[r2SCAN+U+rVV10] KBiVCl6 (P-31c, no. 163): formation energy relative to the convex hull = 27 meV/atom, calculated density = 3.25 g cm⁻³, formation enthalpy with spin-orbit coupling = -1.504 eV/atom
[r2SCAN+rVV10] GdYAsI2 (P3m1, no. 156): dNN(Y–As) = 2.85 Å, dNN(Gd–As) = 2.88 Å, dNN(Y–I) = 3.13 Å, dNN(Gd–I) = 3.15 Å
[r2SCAN] ZrTaP (Pnma, no. 62): ⟨V_Bader⟩(Zr) = 14.5 Å3, ⟨V_Bader⟩(Ta) = 17.1 Å3, ⟨V_Bader⟩(P) = 19.3 Å3
[r2SCAN with HSE06 band edges] CaSi2 on a Cd2SeTe(001) substrate (remark: this method failed its lab check): Ec − EF at the interface = -0.33 eV, EF − Ev at the interface = 1.42 eV
[r2SCAN] SrCuMg(PO4)2 (P-1, no. 2): Pugh's ratio B/G = 1.83, vl = 6.41 km/s, speed of sound (transverse waves) = 3.60 km/s, average sound velocity = 4.01 km/s, Debye temperature (ΘD) = 528 K, minimum lattice thermal conductivity = 1.5 W/m·K
[rVV10] C10H24P2O4 (C2/m, no. 12), [001] axis strained uniaxially by -2%: electron band mass = 2.33 m0
[PBEsol] MgHg4Se3STe (C2221, no. 20): enthalpy of formation = -0.39 eV/atom
[r2SCAN+rVV10] pyrite-type CuS2(100) with an orthorhombic SrRuO3(010) overlayer: work per unit area to separate the interface into two free surfaces = 1.62 J/m², shortest nearest-neighbor distance across the interface = 2.28 Å, CPD = -0.326 eV
[r2SCAN] ThRu4B4 (I41/acd): current spin polarization (I_maj − I_min)/(I_maj + I_min) = 0.00 %, smallest principal value of the plasma frequency tensor = 1.24 eV, ħω_p (largest principal component) = 1.76 eV, product of bulk resistivity and electron mean free path = 76.2 10⁻¹⁶ Ω m², ρλ figure of merit along the optimum axis = 64.1 10⁻¹⁶ Ω m², resistivity × electron MFP, worst axis = 84.2 10⁻¹⁶ Ω m²
[r2SCAN] La6Al2N (Fm-3m, no. 225): elastic stiffness constant C11 = 60.8 GPa, elastic stiffness constant C12 = 32.5 GPa, elastic stiffness constant C44 = 27.5 GPa
[r2SCAN] Fe2Ni8Pd (C2/m, no. 12): net magnetization = 1.13 T, spin polarisation P(EF) = -67 %
[r2SCAN] YHfAs2 (R-3m, no. 166): EFG Vzz (As) = -0.68 ×10²¹ V/m², EFG asymmetry parameter η at the As site = 0.00, magnitude of the As quadrupole coupling constant = 5.11 MHz, position of the highest-frequency peak in the arsenic NQR spectrum = 2.56 MHz
[PBEsol] Rb2CuAuC4 (Pmmm, no. 47), at a pressure of 0.5 GPa: frequency of the lowest Γ-point optical mode (negative values denote imaginary frequencies) = 25.43 cm-1
[r2SCAN+U] SrMnO4 (P21/c, no. 14): Mn 3d PDOS per atom integrated over occupied states = 4.8, mean energy of the filled manganese 3d states measured from the valence band edge = -5.23 eV, O 2p PDOS per atom integrated over occupied states = 4.8, mean energy of the filled oxygen 2p states measured from the valence band edge = -3.40 eV
[HSE06 with spin–orbit coupling] La3GaO6 (Cmc21, no. 36), electrons as charge carriers: 600 K Seebeck coefficient when doped to 1e+18 carriers per cubic centimeter = -508 uV/K, 600 K Seebeck coefficient when doped to 1e+19 carriers per cubic centimeter = -312 uV/K, 600 K Seebeck coefficient when doped to 1e+20 carriers per cubic centimeter = -135 uV/K, 600 K Seebeck coefficient when doped to 1e+21 carriers per cubic centimeter = -41 uV/K
[an estimate of Ce³⁺'s light (r2SCAN+U ΔSCF and a learned potential's force constants, scaled to measurement)] Na3GdI3Br3 (R3, no. 146): estimated Eem (Ce³⁺, 5d→4f) = 3.17 eV
[PBEsol] K3Cu3Th2S7 (Cmcm, no. 63): enthalpy of formation = -1.34 eV/atom
[r2SCAN] CeZn2 (Imma, no. 74): cell volume per atom = 21.2 Å³ per atom [experimental value: volume 21.93 Å³/atom (diffraction)]
[r2SCAN] TiO2 (Pna21, no. 33): frequency of the lowest Γ-point optical mode (negative values denote imaginary frequencies) = 15.27 cm-1, mean high-frequency relative permittivity = 2.985, directionally averaged long-wavelength refractive index = 1.728 [experimental value: TiO2 (anatase, I41/amd): refractive index 2.5; TiO2 (rutile, P42/mnm): electronic permittivity 7.37 (weighted mean over directions)]
[HSE06] Ni4InSb (C2/m): enthalpy of formation = -0.09 eV/atom
[perturbation theory (r2SCAN)] ScNbPd2Sn2 (R3m, no. 160): clamped-ion permittivity ε∞ used for AMSET transport calculations = 20.7
[r2SCAN] AgBiO3 (Cmmm, no. 65): ρλ product along the least favorable axis = 48.4 ×10⁻¹⁶ Ω m²
[LDA] (0 0 1)-oriented Ir2Rh surface (Immm, no. 71), slab thickness = 8.1 Å (remark: doubtful: it includes the strain energy of another functional's geometry): surface energy = 3.96 J/m²
[r2SCAN+U] SrCo3(PO4)3 (Imma, no. 74): modulus of rigidity (G) = 57.7 GPa, Young's modulus = 149 GPa, Poisson's coefficient ν = 0.29, calculated density = 4.05 g cm⁻³, bulk modulus (K) = 117 GPa, universal elastic anisotropy (AU) = 0.13